At the r²SCAN level, NaCd2InSe4 [I-42m, #121] shows an average volume per atom of 29.6 Å³ per atom.
According to r2SCAN+U, FrPu2F8 [C2/m, #12] has a calculated smallest valence-to-conduction band separation at the same k-point of 0.11 eV and a calculated band-gap energy (incl. SOC) of 0.05 eV.
At the r²SCAN level, Bi2InO4Br [P4/mmm] shows a me* (∥ ab) of 0.22 m_0 and a conduction-band effective mass along c of 0.46 m_0.
According to HSE12, NiAs-type MgSe [P63/mmc] (+0.75% biaxial strain in the (0001) plane) has a calculated lowest direct bandgap of 3.736 eV, an energy relative to the unstrained structure of 1.076 meV per atom and an average in-plane normal stress (+ tensile, − compressive) of 1.171 GPa. Measurements on unstrained MgSe (zincblende, F-43m) find a band gap of 4.0 eV.
According to r²SCAN, Ti6Pb2O [P-3m1, #164] has a resistivity × MFP, worst axis of 31.2 ×10⁻¹⁶ Ω m².
At the HSE06 level, double perovskite Ca2ScTaO6 shows a calculated bandgap of 5.46 eV.
According to r²SCAN, CaCu5-type LaNi5(21-31) surface has a vacuum work function of 3.74 eV. Experimentally, LaNi5 (phase not stated) has a work function of 3.47 eV (1200 to 1450 K, thermionic, at maximum emission current, thermionic emission).
At the r2SCAN+rVV10 level, the rhombohedral Ga2O3(0001)/cubic BaF2(111) interface shows a work of interfacial separation of 0.825 J/m², a minimum distance across the interface d_min of 1.94 Å and a dipole potential step across the interface of 1.04 eV.
At the PBEsol level, a neutral Rh vacancy (site 2 of 2) in TaRu2RhAl2 [P4mm] (48-atom cell) shows a D(E) averaged from about 0.4 eV below to about 0.4 eV above EF of 0.624 states/eV per atom.
At the r²SCAN level, Sn as a dilute alloying solute in Sc5Ge4 [Pnma, #62] (remark: it replaces Ge) shows a dissolution enthalpy under solute-saturated conditions of 0.19 eV and a change in volume on solute incorporation of 7.7 Å³ per solute atom.
According to PET-OMat-S (machine-learned potential), Cs2ThI4Br2 [C2/m] has a heat of formation of -1.72 eV/atom.
According to r2SCAN+rVV10, TlSbSe2 [P2_1/m, #11] has a shear modulus μ of 14.9 GPa, a Young's modulus of 38.6 GPa, a Poisson's ratio of 0.30, a theoretical density of 7.17 g/cm³, a bulk modulus −V(∂P/∂V) of 30.8 GPa and a Ranganathan–Ostoja-Starzewski anisotropy index of 3.2.
At the optB88-vdW level, PbSe2 [I4/mcm, #140] (+1.5% [100] uniaxial strain, lateral dimensions fixed) (remark: without LO-TO splitting) shows an ω_max(Γ) of 244 1/cm.
At the r²SCAN level, La6Ga2Bi [Immm, #71] shows a calculated bandgap of 0.00 eV.
According to r²SCAN, SrIrF5 [C2/c] has a calculated bandgap of 1.33 eV.
According to r²SCAN, Sc3Ru2In [P4/mmm, #123] has a mean Sc Bader volume of 10.9 Å3, a mean Ru Bader volume of 24.5 Å3 and a mean In Bader volume of 28.2 Å3.
According to r²SCAN, Mg2Co12P7 [P-6] has a shear modulus μ of 92.0 GPa, a Young's modulus of 240 GPa, a Poisson's ratio of 0.30, a theoretical density of 6.85 g/cm³, a bulk modulus −V(∂P/∂V) of 202 GPa and a Ranganathan–Ostoja-Starzewski anisotropy index of 0.15.
According to r2SCAN with HSE06 band edges, a S atom occupying a F lattice site in LiHo3Ge2O8F2 [C2/c, #15] (growth conditions giving the lowest defect formation energy) (remark: further charges may be stable) has a formation energy in the +3 charge state with the Fermi level at the valence band maximum of -4.74 eV, a formation energy in the +2 charge state with the Fermi level at the valence band maximum of -2.02 eV, a formation energy in the 0 charge state with the Fermi level at the valence band maximum of 2.56 eV and a formation energy in the -1 charge state with the Fermi level at the valence band maximum of 5.21 eV.
At the r²SCAN level, ordered Sr0.5Ca0.5N2 [C2, #5] shows a D(E) averaged from about 0.2 eV below to about 0.2 eV above EF of 0.434 states/eV per atom.
According to r²SCAN, Mg3Pt2Au [P4/mmm, #123] has an energy below which phonons contribute half of the electrical resistivity at 77 K of 7.5 meV.
According to r2SCAN+rVV10, W2MoTe4S2 [P3m1, #156] has a mean W Bader volume of 15.1 Å3, a mean Mo Bader volume of 15.5 Å3, a mean Te Bader volume of 29.2 Å3 and a mean S Bader volume of 24.6 Å3.
According to PBEsol, ZrInSn2 [P4/mmm, #123] has a lowest optical phonon frequency at Γ (imaginary shown as negative) of 48.51 1/cm.
According to HSE06, rhombohedral perovskite KNbO3 has a calculated bandgap of 3.69 eV.
At the r²SCAN level, Ir3Ge2 [Cmcm, #63] shows a heat of formation of -0.19 eV/atom.
According to PBEsol, WZ InP (biaxially strained by -4.5% in the (10-10) plane) has an average volume per atom of 24.0 Å³ per atom. Experimentally, unstrained InP (F-43m) has a volume of 25.03 Å³/atom (diffraction).
At the r2SCAN with HSE06 band edges level, K on Ba's site in Ba4Nb2TeO12 [R3m] (site 3a at 0 0 0.15) (remark: further charges may be stable) shows a ZPL energy for electron capture by the 0 charge state of 3.52 eV, a relaxation energy for electron capture in charge state 0 of 1.11 eV, a mean phonon energy ħω for electron capture at q = 0 of 55 meV, a Huang–Rhys factor (lower bound) for electron capture in the 0 charge state of 20.3, a classical ΔEb for nonradiative electron capture at charge 0 of 1.31 eV and an Eem (radiative e⁻ capture, initial charge 0) of 2.41 eV.
At the r2SCAN+U level, Ba2LuFeO6 [Fm-3m, #225] (calculated at 600 K) shows a frequency at 50% cumulative lattice thermal conductivity for 100 nm grains of 77 1/cm and a frequency at 90% cumulative lattice thermal conductivity for 100 nm grains of 229 1/cm.
At the HSE12 level, the (11-20) surface of Sc4Zn3Al [R-3m] (11.7 Å film) shows a calculated bandgap of 0.00 eV.
According to r²SCAN, CrAl3 [C2/m] has an elastic constant C44 of 92.7 GPa, an elastic constant C55 of 71.0 GPa, an elastic constant C66 of 98.1 GPa, an elastic constant C15 of 3.8 GPa, an elastic constant C25 of 4.9 GPa and an elastic constant C35 of -12.0 GPa.
According to r2SCAN with HSE06's shift, glassy Al2O3-ZrO2 (molar ratio 70.9:29.1) (remark: a learned potential made the glass) has a calculated optical band gap (Tauc) of 5.622 eV and a refractive index at a wavelength of 633 nm of 1.798.
According to r²SCAN, BaCu2GeS4(10-13) surface [P3_121, #152] (remark: may be polar) has a specific surface energy of 0.59 J/m².
According to r2SCAN+U, BaMnF4(100) surface [Cmc2_1, #36] (top layer half a plane of BaMnF4, then BaMnF4) has an outward shift δz of outer Mn atoms with respect to mid-slab of -0.12 Å and an outward shift δz of outer Ba atoms with respect to mid-slab of -0.14 Å.